Calculated properties

## YFe₂SiP (space group I4mm)
DFT-r2SCAN results
elastic tensor component C11: 235 GPa
elastic tensor component C12: 65.5 GPa
elastic tensor component C13: 74.7 GPa
elastic tensor component C33: 170 GPa
elastic tensor component C44: 103 GPa
elastic tensor component C66: 96.4 GPa

## trititanium pentoxide (Ti₃O₅) (space group C2/m)
r²SCAN+U results
me* (DOS): 3.6 m₀
effective DOS Nc (T = 300 K): 1.7e+20 cm^-3
splitting between the lowest CB and the next like-spin CB: 0.08 eV
hole mass: 3.2 m₀
m*_DOS,h: 4.7 m₀
hole effective density of states (Nv) at room temperature: 2.5e+20 cm^-3

## NaCuP₂O₇ (space group Cc)
DFT-r2SCAN results
me* (DOS): 6.5 m₀
effective DOS Nc (T = 300 K): 4.2e+20 cm^-3
CB1–CB2 separation: 0.27 eV
hole mass: 4.5 m₀
m*_DOS,h: 6.8 m₀
hole effective density of states (Nv) at room temperature: 4.4e+20 cm^-3

## Ca₂Si₃O₈ (space group P2₁/c)
DFT-HSE06 results
calculated band gap: 5.99 eV

## Hf-Co-Zn compound Hf₂Co₂Zn₃ (space group C2/m)
DFT-r2SCAN results
resistivity–mean free path product along the worst axis: 29.1 ×10⁻¹⁶ Ω m²

## Rh₃AsP (space group I2₁2₁2₁), +2.4% isotropic strain within the (100) plane
PET-OMat-S (machine-learned potential) results
cell volume per atom: 15.3 Å3/atom

## ditungsten carbide (W₂C) (space group Pnnm), (100) face, a half layer of C termination above W
DFT-r2SCAN results
mean in-plane tensile surface stress: 2.2 N/m

## ThPtGa (space group P-62m)
DFT-r2SCAN results
plasma frequency: 2.9 eV
vF,rms: 0.41 ×10⁶ m/s
DOS at EF summed over both spin channels: 0.39 per eV per atom
Eliashberg coupling constant λ: 0.34
transport EPC parameter: 0.35
phonon energy at which the cumulative transport electron-phonon coupling reaches half its total: 10 meV

## YBiTe3 (space group R3m)
r²SCAN+rVV10 results
E_hull: 26 meV atom⁻¹
cohesive energy: 3.83 eV/atom
theoretical density: 6.55 g/cc
formation energy with SOC: -0.911 eV/atom
lab value: YBiTe3 (Bi2Te2S type, R-3m): density 6.78 g/cm³ (directly measured density)

## barringerite (diiron phosphide)
BLYP results
compression modulus: 184 GPa
lab value: bulk modulus 165 GPa (powder)

## C₂₀H₂₂Cl₂N₂O₆PdS₂ (space group P1̄)
r²SCAN+rVV10 results
conduction-band effective mass: 7.70 m₀

## FePt5 (space group Cmmm)
DFT-PBEsol results
majority-spin plasma energy: 4.0 eV
density of states at the Fermi energy in the majority spin channel: 0.50 per eV per atom
λep for majority-spin carriers: 0.31
majority-spin transport electron-phonon coupling constant: 0.30
plasma frequency of the minority-spin carriers: 3.3 eV
minority-spin electronic density of states N_↓(EF): 0.54 per eV per atom

## cesium lanthanum sulfide (CsLaS₂) (space group R3̄m)
DFT-HSE06 results
unit-cell edge length a: 4.330 Å
lattice parameter c: 24.16 Å
theoretical density: 4.267 g/cc
nearest-neighbor distance averaged over all atoms: 3.076 Å
average bond length from S to its 3 closest atoms: 2.919 Å
lab value: a = 4.303, c = 24.088 Å

## zirconium molybdate (ZrMo₂O₈) (space group C2/m), substitutional Cl on the O site (Cl(O)), site multiplicity 4, Wyckoff letter i, coordinates 0.39, 0, 0.63
r²SCAN+rVV10 with HSE06 band edges results
zero-phonon line (ZPL) for hole capture at q = 0: 3.38 eV
Franck–Condon shift for hole capture at charge 0: 0.99 eV
mean phonon energy ħω for hole capture at q = 0: 83 meV
lower bound on the Huang–Rhys factor S for hole capture in charge state 0: 11.9
classical hole capture barrier (q = 0): 1.43 eV
vertical emission energy for radiative hole capture by the 0 state: 2.39 eV

## KYSTe (space group R3m)
RPA@r²SCAN results
E_form: -1.93 eV/atom

## CaMnPH (space group P4/nmm)
r²SCAN + SOC results
MAE per unit volume: 0.35 MJ/m³
E_MCA: 0.14 meV per magnetic atom

## Al6TeSe2S3 (space group P3m1)
HSE06+D3 results
theoretical density: 3.052 g/cc
nearest-neighbor distance averaged over all atoms: 2.412 Å
unit-cell edge length a: 3.698 Å
lattice parameter c: 24.97 Å
average Al-site bond length (4 nearest neighbors): 2.452 Å

## Co-In-Sn compound Co₃InSn₂ (space group P6/mmm)
DFT-r2SCAN results
reflectance (λ = 450 nm): 46 %
reflectance (λ = 550 nm): 48 %
reflectance (λ = 633 nm): 50 %
reflectance (λ = 650 nm): 51 %

## lanthanum rhodium germanide (LaRh₃Ge₂) (space group Imma)
DFT-r2SCAN results
lanthanum 5d density of states at the Fermi energy per eV per lanthanum atom: 0.22
lanthanum 4f density of states at the Fermi energy per eV per lanthanum atom: 0.021
rhodium 4d density of states at the Fermi energy per eV per rhodium atom: 0.12
germanium 4s density of states at the Fermi energy per eV per germanium atom: 0.014
germanium 4p density of states at the Fermi energy per eV per germanium atom: 0.099

## Rh-Co-Pt compound RhCo₂Pt (space group I4̄m2)
SevenNet-0 (machine-learned potential) results
E_form: -0.05 eV/atom

## francium potassium fluoride (FrKF₄) (space group C2/c)
DFT-HSE06 results
calculated minimum direct band gap: 4.34 eV
calculated fundamental gap including spin–orbit effects: 4.20 eV

## NbIr (space group P4/mmm), -1.5% uniaxial strain along [100]
DFT-PBEsol results
lowest zone-centre optic mode frequency (negative when imaginary): 153.9 1/cm

## Li-Mg-Tl compound LiMg₂Tl (space group Fm3̄m), (111) face, Li termination above Mg
DFT-r2SCAN results
work function φ: 2.63 eV

## V-Fe-Al compound VFe₁₄Al (space group Cmmm), (111) face, slab: large
RPBE results
oxygen adsorption energy calculated with the RPBE functional: -1.311 eV